DFT results

crystal; space group; theory; remark; energy of formation [eV/atom]; experiment
Ba5In2Se6; R-3m; r2SCAN meta-GGA; -; -1.91; -
CeAg2Cl8; C2/c; r²SCAN+rVV10; -; -1.28; -
CaSc4Ni5; P4/mmm; r2SCAN meta-GGA; -; -0.37; -
LaPdAs; I41md; HSE06 hybrid DFT; -; -1.46; -
cubic Laves phase TaCr2; -; r2SCAN meta-GGA; -; 0.06; formation enthalpy = -26.99 kJ/mol, or -0.09323 eV/atom (298 K, heat capacity combined with earlier thermochemical measurements)
TlH3Cu2S2O10; C2/m; SevenNet-0 (machine-learned potential); -; -1.12; -
NaTaO2; P63/mmc; DFT-LDA; -; -2.60; -
CrS2; P-3m1; OFR2; doubtful: it includes the strain energy of another functional's geometry; -0.72; -
FeCu2Al4; R-3m; r2SCAN meta-GGA; -; -0.26; -
Rb2MgHF3; Immm; r2SCAN meta-GGA; -; -2.59; -
AgNaMnTe2; F222; DFT (PBEsol); -; -0.31; -
Mg3Pt2Si4; C2/m; r2SCAN meta-GGA; -; -0.47; -
In3AlPAs3; R3m; PET-OMAD-S (machine-learned potential); -; -0.24; -
NbSi4N7; F-43m; r2SCAN meta-GGA; -; -1.03; -
Ca2N2S; C2/c; PET-MAD-S 1.6 (machine-learned potential); -; -1.31; -
SnMoS4; Pmma; WC; doubtful: the cell's symmetry or starting geometry may have kept it from a lower structure; -0.45; -